PW91 run on fcc copper finished: mean atomic volume = 11.8 Å³ per atom; vs experiment: volume 11.81 Å³/atom (diffraction)
PBEsol run on TaWMo2P4 in P3m1, No. 156 finished: mean atomic volume = 16.0 Å³ per atom
PET-OMAD-S (machine-learned potential) run on β-Sn in I41/amd finished: wavenumber of the lowest-lying optical phonon at the Brillouin zone centre (negative if imaginary) = 40.91 1/cm
PET-OMat-S (machine-learned potential) run on MgPb3Se4 in Pm-3m, No. 221 finished: formation enthalpy = -0.65 eV atom⁻¹
r²SCAN+D3(BJ) run on ordered Hg0.5Zn0.5Se in P6_3mc, No. 186 finished: Voigt–Reuss–Hill shear modulus = 19.30 GPa, Hill-averaged Young's modulus = 52.13 GPa, C11 = 80.47 GPa, C12 = 45.33 GPa, C13 = 42.00 GPa
PBEsol run on ordered WS1.5Se0.5 in Cm, No. 8, sheet, 1L nanosheet finished: effective mass of electrons = 0.39 m0
PBE run on Cu3Rh in Pm-3m, No. 221 finished: mean atomic volume = 12.7 Å³ per atom
r²SCAN+rVV10, from the Fermi surface run on La4B2N5 in C2/m finished: direction-averaged plasma frequency = 2.00 eV
PBE run on rock-salt HfC in Fm-3m, at 8 GPa finished: mean atomic volume = 12.1 Å³ per atom
r²SCAN+U run on Na2La2V3O10 in I4/mmm finished: mean atomic volume = 11.9 Å³ per atom
r²SCAN run on Ra2BeF6 in P-3m1, No. 164 finished: net spin moment = 0.00 μB per atom
PBE run on La4BiAuO4 in Cmmm, No. 65 finished: crystal density = 7.50 g/cc, atomization energy per atom = 6.16 eV atom⁻¹
r²SCAN run on NaMnF4 in P2_1/c, No. 14 finished: mean atomic volume = 12.9 Å³ per atom; vs experiment: volume 12.78 Å³/atom (diffraction)
r²SCAN run on Ti3Mo2As4 in Cm, No. 8 finished: crystal density = 6.58 g/cc, E_hull (compound itself excluded from the hull) = 41 meV/atom, atomization energy per atom = 4.83 eV atom⁻¹, electronic DOS g(E_F) = 0.25 per eV per atom
PBE run on L12 ScGa3, -1.5% biaxial strain parallel to (111) finished: wavenumber of the lowest-lying optical phonon at the Brillouin zone centre (negative if imaginary) = 128.0 1/cm
r²SCAN run on 1T-Nb2CS2 finished: spin polarization of the current (negative for minority spin) = 0.0 %, minimum directional plasma frequency = 1.13 eV, ω_p (maximum over directions) = 4.70 eV, resistivity scaling figure of merit ρ_0 × λ = 20.1 10⁻¹⁶ Ω m², ρλ figure of merit along the optimum axis = 13.9 10⁻¹⁶ Ω m², resistivity scaling figure of merit ρ_0 × λ (worst axis) = 184.3 10⁻¹⁶ Ω m²
PBEsol run on wurtzite ZnO in P63mc, -1% uniaxial strain along [0001] (remark: without LO-TO splitting) finished: highest-frequency Γ mode without LO–TO splitting = 533 1/cm; vs experiment: unstrained ZnO (P63mc): highest zone-centre phonon 551.7 cm⁻¹ (single crystal, 10 K, inelastic neutron scattering)
r²SCAN run on PbBrCl (lead chlorobromide) in P4/nmm, No. 129 finished: mean atomic volume = 28.2 Å³ per atom
r²SCAN run on Mn3SeS2 in Cmcm, No. 63 finished: mean atomic volume = 17.9 Å³ per atom
PBE run on Y2Co3Zn14 in R-3m, No. 166 finished: crystal density = 7.30 g/cc, E_hull (compound itself excluded from the hull) = -17 meV/atom, atomization energy per atom = 2.29 eV atom⁻¹, electronic DOS g(E_F) = 0.60 per eV per atom
r²SCAN run on CuHf3Se6 in P-31m finished: net spin moment = 0.00 μB per atom
PBEsol run on B2AlP2Sb in I-4m2, No. 119 finished: wavenumber of the lowest-lying optical phonon at the Brillouin zone centre (negative if imaginary) = 127.3 1/cm
HSE06 run on Sn4Se3I2 in P-3m1, No. 164 finished: calculated E_g (direct) = 0.39 eV
r²SCAN+rVV10 run on RbBe2CN3 in Amm2 finished: G-modulus = 38 GPa, E-modulus = 98 GPa
r²SCAN+rVV10 run on Ba2BiTaO6 in Pmm2, No. 25 (remark: doubtful) finished: directional harmonic mean hole mass ⟨1/m_h*⟩⁻¹ = 1.023 m0
PBE run on AgBP2S6, sheet, -1.5% biaxial strain in its plane (remark: without LO-TO splitting) finished: highest-frequency Γ mode without LO–TO splitting = 678 1/cm
HSEsol run on Cu2MgSiTe4 in I-4 finished: net spin moment = 0.00 μB per atom
r²SCAN+rVV10 run on PbSnF4 (lead tetrafluorostannate) in Aem2, No. 39 finished: calculated band gap = 3.69 eV; vs experiment: PbSnF4 (fluorite, Fm-3m): band gap 3.5 eV (quenched to room temperature)
PBEsol with the coupling to phonons run on NaSrAg4 in F-43m, No. 216 finished: Sommerfeld coefficient = 7.89 mJ/(mol K²)
PBEsol run on W3Ni in Pm-3m, No. 221 finished: Poisson's ratio from the Hill-averaged bulk and shear moduli = 0.364, longitudinal wave speed c_L in a polycrystal = 4.837 km s⁻¹, polycrystalline transverse sound velocity = 2.234 km s⁻¹, θ_D from the mean sound velocity = 307.8 K
r²SCAN run on ScCuAl in Amm2, No. 38 finished: mean atomic volume = 16.2 Å³ per atom
r²SCAN run on BaMn2SbAs in I4mm, No. 107 finished: calculated E_g (direct) = 0.62 eV